DFT results

r²SCAN+U run on Cu9(PO4)8 (P-1) finished: volume per atom = 11.9 A^3/atom
HSE06 run on monoclinic BaZnH₂O₂At₂ (Cm, monoclinic) finished: volume per atom = 24.4 A^3/atom
PET-MAD-S 1.6 (machine-learned potential) run on monoclinic Cu₂GaBTe₂Se₂ (C2, monoclinic) finished: volume per atom = 21.9 A^3/atom
PBEsol run on Na6AsPS8 (Pm) finished: volume per atom = 26.2 A^3/atom
r2SCAN run on tetragonal Cu₄MnSe₄ (I4̄2m, tetragonal) finished: volume per atom = 19.4 A^3/atom
r2SCAN run on Ba2MgAu6Al (R-3m) finished: volume per atom = 25.1 A^3/atom
r2SCAN run on tetragonal MnPd₁₂Ga₃ (P4/mmm, tetragonal) finished: volume per atom = 14.7 A^3/atom
r2SCAN run on cubic Ti₆In₂O (Fm3̄m, cubic) finished: volume per atom = 16.1 A^3/atom
HSE06 run on MgBeS2 (I-42d) finished: volume per atom = 18.1 A^3/atom
r2SCAN run on ScBe3As3 (R-3) finished: volume per atom = 16.6 A^3/atom
LDA run on CdZnAl3InO8 (Cm) finished: volume per atom = 10.6 A^3/atom
LDA run on rutile-type PdF₂, started as Pnnm finished: volume per atom = 12.8 A^3/atom; vs measured: volume 13.87 Å³/atom (diffraction)
optB86b-vdW run on wurtzite ZnS (P6₃mc, hexagonal) finished: volume per atom = 19.8 A^3/atom; vs measured: volume 19.81 Å³/atom (diffraction)
LDA run on tetragonal GeS₂ (I4̄2d, tetragonal), +1.5% biaxial strain in the (001) plane (remark: doubtful: it relaxed to a cell whose proportions differ from the given one's by over 8%) finished: volume per atom = 22.0 A^3/atom; vs measured: unstrained GeS2 (I-42d): volume 22.88 Å³/atom (diffraction)
r2SCAN run on CoAgAl6 (P-6m2) finished: volume per atom = 15.6 A^3/atom
r2SCAN run on monoclinic Rb₂LiAgThO₄ (Cm, monoclinic) finished: volume per atom = 17.7 A^3/atom
r2SCAN run on orthorhombic ScMn₂ (Cmcm, orthorhombic) finished: volume per atom = 17.3 A^3/atom
r2SCAN run on trigonal Ni₅Cu₄Sn₂Sb (P3m1, trigonal) finished: volume per atom = 13.3 A^3/atom
r2SCAN run on monoclinic Ni₂Zn (P2/m, monoclinic) finished: volume per atom = 11.2 A^3/atom
r²SCAN+rVV10 run on monoclinic AlTaWO₇ (P2₁/c, monoclinic), no spin finished: volume per atom = 10.6 A^3/atom
r2SCAN run on cubic Zr₄Pt₂N (Fd3̄m, cubic) finished: volume per atom = 17.5 A^3/atom
r2SCAN run on orthorhombic Pd₃S (Cmcm, orthorhombic) finished: volume per atom = 15.8 A^3/atom
r2SCAN run on TaNbMo2 (C2/m) finished: volume per atom = 16.7 A^3/atom
r²SCAN+rVV10 run on monoclinic Ac₂CdBr₈ (C2/m, monoclinic) finished: volume per atom = 32.9 A^3/atom